DFT results

According to an estimate of Ce³⁺'s light (r²SCAN+U ΔSCF and a learned potential's force constants, scaled to measurement), witherite (BaCO3) (Pnma) has an estimated Ce³⁺ 5d–4f photoluminescence (PL) energy of 3.34 eV.